Calculated properties

At the r²SCAN+U level, monoclinic titanium niobium oxide (TiNbO4) [C2/m] shows a bulk modulus of 234 GPa.
According to r2SCAN, σ-Ta2Al [P42/mnm] has a bulk modulus of 185 GPa.
According to r2SCAN, orthorhombic IrGeP [Pmn2_1] has a bulk modulus of 183 GPa.
According to RPA, magnesium aluminium oxide spinel [Fd-3m] (with r2SCAN cell and atomic positions) has a bulk modulus of 203 GPa. Experimentally, MgAl2O4 (Fd-3m) has a bulk modulus of 194 GPa (cubic spinel, single crystal, high-pressure single-crystal XRD).